Calculations on orthorhombic EuPtSn (space group No. 62) with r2SCAN yield an electronic density of states at the Fermi level N(EF) of 0.69 per eV per atom. With QSGW, we obtain for YBi2O4Cl (space group P4/mmm) a theoretical energy gap of 3.83 eV. Experiment gives it a band gap of 2.5 eV (powder, diffuse reflectance). Calculations on trigonal CdTcCl6 (space group No. 162) with r2SCAN+rVV10 yield a mean Tc spin magnetic moment including the spin polarization it induces of 3 μB. Calculations on a monoclinic AgZnInTe3(010) slab (space group No. 8) with the study of adsorption in HSE06 (starting from r2SCAN+rVV10's structures) yield an energy of adsorption of CO from the Heyd–Scuseria–Ernzerhof (HSE06) functional of -0.17 eV. With r2SCAN+rVV10 with HSE06 band edges, we obtain for a V_{As} center in CuPt-ordered In2AsP (space group No. 160) a (0/+1) donor level above the valence band of 0.58 eV, a donor ionization energy (0/+1) of 0.25 eV, an acceptor ionization energy (-1/0) of 0.62 eV and a (-1/0) acceptor level below the conduction band of 0.21 eV. With r2SCAN+D3(BJ), we obtain for rhombohedral La2PbI2 (space group No. 166) (ε_biax = -1% in the (001) plane) a hole effective mass (harmonic mean over directions) of 0.662 m_e, a median optical transition energy of 1.700 eV, a total energy per atom referenced to zero strain of 1.493 meV per atom and a half-trace of the in-plane stress tensor (compression negative) of -0.582 GPa. With r2SCAN, we obtain for La3Cu2In7 (space group R-3m) an In 5s orbital occupancy per atom of 1.1, a centre of gravity of the occupied In 5s states with respect to the Fermi energy of -5.76 eV, an In 5p orbital occupancy per atom of 2.2 and a centre of gravity of the occupied In 5p states with respect to the Fermi energy of -2.90 eV. Calculations on CaScPd2Ga2 (space group P-3m1) with r2SCAN yield a Sc quadrupolar coupling magnitude of 1.93 MHz, a max. NQR freq. (Sc) of 0.414 MHz, an electric field gradient Vzz at Pd of 9.14 ×10²¹ V/m², a palladium electric field gradient (EFG) asymmetry parameter of 0.00, a Pd quadrupolar coupling magnitude of 146 MHz and a max. NQR freq. (Pd) of 43.8 MHz. Calculations on Co2NiSn (space group P4/mmm) with GAM yield a net magnetization of 0.80 μ_B/atom. With r2SCAN+rVV10, we obtain for monoclinic Cs6H3IBr2 (space group No. 12) a ⟨q_Bader⟩(Cs) of 0.79 e, a ⟨q_Bader⟩(H) of -0.77 e, a ⟨q_Bader⟩(I) of -0.79 e and a ⟨q_Bader⟩(Br) of -0.83 e. Calculations on trigonal CaMgIr2Ga2 (space group No. 164) with r2SCAN yield a plasma frequency ωp of 4.53 eV, a root-mean-square Fermi velocity of 6.84 ×10⁵ m/s, an interconnect figure of merit ρλ of 16.8 ×10⁻¹⁶ Ω m², a lowest free-carrier plasma energy of 2.41 eV, a largest intraband plasma frequency of 5.28 eV and a resistivity scaling figure of merit ρλ for the best axis of 12.6 ×10⁻¹⁶ Ω m². Calculations on MoPt (space group Pmma) with PBEsol + SOC yield a superconducting energy gap of 0.21 meV, a superconducting gap spread of 51 %, a London magnetic penetration depth of 50 nm, a ξ of 260 nm, a phonon-enhanced Sommerfeld coefficient of 6.3 mJ/(K² mol of formula units) and a total density of states at EF (spin up + spin down) of 0.90 per eV per atom. Calculations on orthorhombic KCuZrTe3 (space group No. 63) with r2SCAN+rVV10 yield a volumetric mass density of 5.51 g/cm^3, a decomposition energy ΔEd (compound minus competing phases) of -31 meV per atom and a crystal binding energy relative to isolated atoms of 4.02 eV/atom. With r2SCAN, we obtain for Ba2ZnO3 (space group C2/c) (remark: has imaginary modes) a most negative phonon frequency of -11 cm⁻¹, an ω_max of 615 cm⁻¹ and a maximum ωLO(Γ) of 615 cm⁻¹. With r2SCAN, we obtain for orthorhombic Sr3Mg2Sn9 (space group No. 71) an electric field gradient Vzz at Mg of 0.35 ×10²¹ V/m², a magnesium electric field gradient (EFG) asymmetry parameter of 0.44, a Mg quadrupolar coupling magnitude of 1.66 MHz and a max. NQR freq. (Mg) of 0.482 MHz. With r2SCAN, we obtain for G-phase Zr6Co7Al16 an electronic density of states at the Fermi level N(EF) of 0.46 per eV per atom. With r2SCAN+U, we obtain for tetragonal BaNi2Sn2O7 (space group No. 139) (at T = 300 K) a percentage ratio of third-order to harmonic forces under classical thermal sampling of 14, a percentage share of four-phonon interactions in the scattering of heat-conducting phonons of 10 and a percent of lattice heat conduction due to interband phonon tunneling of 7. With r2SCAN, we obtain for cubic IrCu (space group No. 221) a C12 of 245.0 GPa, a C44 of 179.8 GPa, a largest local magnetic moment (spin contribution) of 0.754 μB and a Poisson's ratio (Hill) of 0.358. With PBEsol, we obtain for tetragonal SrPd2SnP (space group No. 107) a heat of formation of -0.80 eV/atom. Calculations on BaCrF4 (space group C2/m) with r2SCAN+U yield a Cr quadrupolar coupling magnitude of 10.3 MHz, a max. NQR freq. (Cr) of 5.39 MHz, an electric field gradient Vzz at F of 5.50 ×10²¹ V/m² and a fluorine electric field gradient (EFG) asymmetry parameter of 0.21. With r2SCAN, we obtain for trigonal CoRh2 (space group No. 164) a dNN(Co–Co) of 2.47 Å, a nearest-neighbour Co–Rh distance of 2.58 Å and a dNN(Rh–Rh) of 2.65 Å. With PBEsol, we obtain for an Al_{Ge} center (site 1 of 3) in orthorhombic Sr2PdNi3Ge4 (space group No. 21) (site fraction 1/12) a density of states within about 0.4 eV of the Fermi energy of 0.603 states/eV per atom. With r2SCAN, we obtain for trigonal TiTaMo (space group No. 156) a nearest-neighbour Ta–Mo distance of 2.72 Å and a nearest-neighbour Ti–Mo distance of 2.73 Å. With r2SCAN, we obtain for cubic Zn4HfN4 (space group No. 199) a volumetric mass density of 7.31 g/cm^3, a decomposition energy ΔEd (compound minus competing phases) of 84 meV per atom and a crystal binding energy relative to isolated atoms of 3.94 eV/atom.